Computed values

Calculations on CaY2GaN in No. 123 with r2SCAN meta-GGA yield a volume-normalized absorption cross section of a small nanosphere in water (400–700 nm) of 14 μm²/μm³ and a volume-normalized absorption cross section of a small nanosphere in water (700–1350 nm) of 4.7 μm²/μm³.

With r2SCAN meta-GGA, we obtain for MoMn2SnN in No. 123 a calculated band gap in the presence of spin-orbit coupling of 0.00 eV.

With HSE06+SOC, we obtain for holes in BN in Fmm2 a Seebeck coefficient at 900 K and a carrier concentration of 1e+18 cm⁻³ of 712 uV/K, a Seebeck coefficient at 900 K and a carrier concentration of 1e+19 cm⁻³ of 514 uV/K, a Seebeck coefficient at 900 K and a carrier concentration of 1e+20 cm⁻³ of 319 uV/K and a Seebeck coefficient at 900 K and a carrier concentration of 1e+21 cm⁻³ of 151 uV/K.

Calculations on CaY2Al2 in No. 127 with r2SCAN meta-GGA yield an average volume of calcium atoms by Bader partitioning of 18.0 Å³, an average volume of yttrium atoms by Bader partitioning of 21.0 Å³ and an average volume of aluminum atoms by Bader partitioning of 37.8 Å³.

With r2SCAN meta-GGA, we obtain for Si64F in No. 215 a shortest Si–F bond length of 2.34 Å and a nearest-neighbour Si–Si distance of 2.35 Å.

With r²SCAN+SOC, we obtain for free carriers (electrons) in trigonal Mg3Bi2 (remark: The undoped crystal's own electrons and holes change the coefficient by 10 μV/K or more up to 10²⁰ per cm³ at 300 K, up to 10²⁰ at 600 K and up to 10²⁰ at 900 K, and the second set's often at heavier doping and lower temperature too. Those values hang on the overlap, and on giving electrons and holes the same relaxation time. r2SCAN can close a real gap. HSE06 gives these bands no gap) a maximum S²σ/τ at 900 K for abs(S) ≥ 100 μV/K of 67 ×10¹⁰ W/(m K² s).

With r2SCAN meta-GGA, we obtain for La3Ni2Ga7 in No. 166 an occupation n_5d per La atom of 2.3, a normalized first moment of the occupied La 5d projected density of states about EF of -2.24 eV, an occupation n_4f per La atom of 0.2, a normalized first moment of the occupied La 4f projected density of states about EF of -1.38 eV, an occupation n_3d per Ni atom of 8.9 and a normalized first moment of the occupied Ni 3d projected density of states about EF of -1.69 eV.

In experiments on SrO (Fm-3m), the band gap is 5.7 eV. With HSE06 hybrid DFT, we obtain for SrO in Pm-3m a calculated band gap Eg of 4.33 eV.

With r²SCAN+rVV10, we obtain for C11H8N2OPbS in No. 2 an electric field gradient Vzz at S of 20.4 ×10²¹ V/m², an asymmetry parameter of the electric field gradient at S of 0.07, an unsigned quadrupole coupling constant (QCC) of S of 34.2 MHz and a frequency of the uppermost S NQR line of 17.1 MHz.

With HSE06 hybrid DFT, we obtain for antisite K on the Zr sublattice in CsKZrS3 in No. 15 a transition level (+3/+1) above Ev of 0.93 eV, a transition level (+3/+1) below Ec of 2.07 eV, a transition level (+1/-1) above Ev of 1.40 eV and a transition level (+1/-1) below Ec of 1.60 eV.

With r²SCAN+rVV10, we obtain for the (130) facet of Ho4InSe2 in No. 63 an E_vac − EF of 3.37 eV.

Calculations on Sc7Al3 in No. 71 (wavelength: 800, thickness: 10) with PBEsol, from the optical spectrum yield a plasma frequency ωp of the free electrons of 2.11 eV.

With r2SCAN meta-GGA, we obtain for the (013) facet of Fe2B in No. 70 (slab: large) an O adsorption energy (r2SCAN) of -0.98 eV.

With r2SCAN meta-GGA, we obtain for HfNb2WO10 in No. 99 a formation energy per atom of -2.82 eV per atom.

With r2SCAN meta-GGA, we obtain for Er2RuIn in No. 123 an electric field gradient Vzz at Ru of 5.47 ×10²¹ V/m², an asymmetry parameter of the electric field gradient at Ru of 0.00, an unsigned quadrupole coupling constant (QCC) of Ru of 60.8 MHz, a frequency of the uppermost Ru NQR line of 18.3 MHz, an electric field gradient Vzz at In of -2.55 ×10²¹ V/m² and an asymmetry parameter of the electric field gradient at In of 0.00.

Calculations on Ni6InAs in No. 123 with r2SCAN meta-GGA yield a shortest Ni–As bond length of 2.48 Å, a nearest-neighbour Ni–Ni distance of 2.48 Å and a shortest Ni–In bond length of 2.56 Å.

With r2SCAN meta-GGA, we obtain for TaWAl6 in P4/mmm a Ta 5d PDOS at EF (states/eV/Ta atom) of 0.45, a W 5d PDOS at EF (states/eV/W atom) of 1.25 and an Al 3p PDOS at EF (states/eV/Al atom) of 0.13.

With r2SCAN meta-GGA, we obtain for GaTi2SiN5 in No. 164 a formation energy per atom of -1.27 eV per atom.

Calculations on SrCeAg2Br8 in No. 2 with r²SCAN+rVV10 yield a mean Bader effective charge QB of Ag of 0.50 e, a mean Bader effective charge QB of Sr of 1.60 e, a mean Bader effective charge QB of Ce of 2.04 e and a mean Bader effective charge QB of Br of -0.58 e.

Calculations on Pd8Au2Se in No. 44 with r2SCAN meta-GGA yield a volume per atom of 16.2 A^3/atom.

With r2SCAN meta-GGA, we obtain for Ca8Ir2Ga in No. 12 a CIELAB lightness L* of 77, a CIELAB a* (+ red, − green) of 1, a colour coordinate b* of 5 and a chroma C* of 5.

With DFT (PBEsol), we obtain for Ta4VWMn2 in No. 123 ((001) biaxial strain, ε∥ = +3%, ε⊥ = 0) a mean density of states in a window of roughly ±0.2 eV centred on EF of 0.749 states/eV per atom, a strain-induced change in total energy of 44.07 meV per atom and an average in-plane stress (σxx + σyy)/2 (tensile > 0) of 14.82 GPa.

With r²SCAN+rVV10 shifted to the HSE06 gap, we obtain for C30H24N6 in No. 2 a zero-frequency electronic refractive index of 1.97, an optical permittivity ε_opt of 3.90, a 589 nm refractive index of 2.31, a birefringence in the long-wavelength limit of 0.710, a birefringence at 589 nm of 1.365 and an optical absorption edge at 1 μm⁻¹ (direct transitions only) of 2.57 eV.

With r²SCAN+rVV10, we obtain for MnP2S6 in No. 5 (remark: may be too low, without LO-TO splitting) a frequency of the highest phonon mode of 594 cm^-1.